Calculated properties

Within r2SCAN+rVV10 shifted to the HSE06 gap, monoclinic AgZrCl₆ in C2/m is found to have a refractive index at 589 nm (at 51° from c) of 1.69, a refractive index at 589 nm (at 29° from a) of 2.09 and a refractive index at 589 nm (along b) of 2.62.

Within r²SCAN, x-C2S in P2₁/c is found to have a vibrational free energy (50 K) of 76 meV/atom, a vibrational free energy (100 K) of 75 meV/atom, a vibrational free energy (200 K) of 66 meV/atom, a vibrational free energy (298 K) of 50 meV/atom, a vibrational free energy (600 K) of -31 meV/atom and a vibrational free energy (1000 K) of -194 meV/atom.

orthorhombic CaMg₂Se₃ in Immm was studied in r²SCAN, where its isochoric specific heat at 298 K equals 0.436 J/(g K).

Within r²SCAN, La2CoIr4As3 in P-4m2 is found to have a states at Fermi level with spin-orbit coupling of 0.44 per eV per atom.

tetragonal Ca₁₁Si₄O₁₈S in I4/mmm was studied in r2SCAN shifted to the HSE06 gap, where its refractive index at long wavelengths equals 1.75, its electronic permittivity equals 3.05, its refractive index at 589 nm equals 1.77, its birefringence at long wavelengths equals 0.015, its birefringence at 589 nm equals 0.015 and its Abbe number equals 43. As measured, Ca11Si4O18S (jasmundite, I-4m2) has a refractive index of 1.75 (at 589 nm).

The (001) surface of Sc2CuS in Cmcm (11.2 Å film) was studied in HSEsol (remark: doubtful: it includes the strain energy of another functional's geometry), where its surface energy equals 1.4 J/m².

Within r²SCAN, AuCu3-type UIn₃ is found to have an absorption of a small sphere in water (400 to 700 nm) of 14 μm²/μm³ and an absorption of a small sphere in water (700 to 1350 nm) of 3.7 μm²/μm³.

Within r²SCAN, tetragonal GaAl₅P₆ in P4̄m2 (remark: doubtful: the differences between the cells may be largely numerical noise or rounding) is found to have a lowest optical phonon at the zone centre (negative if imaginary) of 89.46 cm⁻¹.

Within PBEsol, rhombohedral BiAlO3 in R3c (+2.4% biaxial strain in the (11-20) plane) is found to have a volume of 11 Å³ per atom.

cubic tantalum monocarbide (-0.8% biaxial strain in the (110) plane) was studied in r²SCAN, where its density of states within about 0.2 eV of the Fermi level equals 0.297 states/eV per atom, its mean Fermi velocity equals 10.01 10⁵ m/s, its Drude plasma energy (mean over directions) equals 8.507 eV, its resistivity times mean free path, ρλ (mean over directions) equals 6.950 10⁻¹⁶ Ω m², its energy relative to the unstrained cell equals 2.864 meV/atom and its mean in-plane stress, positive in tension equals -5.442 GPa. As measured, unstrained TaC (Fm-3m) has a plasma energy of 7.9 eV (fit to optical phase data).

Within PBEsol, monoclinic Al₄NP₃ in Cm is found to have a bulk modulus of 101 GPa.

Within r²SCAN, tetragonal Ti₂NiPdCu₂Ga₂ in P4̄m2 is found to have a wavelength (dip in reflectance) of 440 nm and a reflectance (dip in reflectance) of 41 %.

tetragonal Ca₂Pt₅InAl₂ in P4/mbm was studied in r²SCAN, where its reflectance (450 nm) equals 59 %, its reflectance (550 nm) equals 66 %, its reflectance (633 nm) equals 69 % and its reflectance (650 nm) equals 70 %.

Within HSE06 + SOC, p-type carriers in orthorhombic PZO in Pbam is found to have a Seebeck coefficient at 600 K (doping 1e+18 per cm³) of 640 μV/K, a Seebeck coefficient at 600 K (doping 1e+19 per cm³) of 442 μV/K, a Seebeck coefficient at 600 K (doping 1e+20 per cm³) of 250 μV/K and a Seebeck coefficient at 600 K (doping 1e+21 per cm³) of 82 μV/K.

Within HSE12s, orthorhombic CdZn₃S₂Se₂ in Pmm2 (remark: without LO-TO splitting) is found to have a highest zone-center phonon of 312 cm⁻¹.

Within r2SCAN+rVV10, monoclinic Cs₂GeTe₂S in C2/m is found to have a formation energy of -0.9 eV per atom.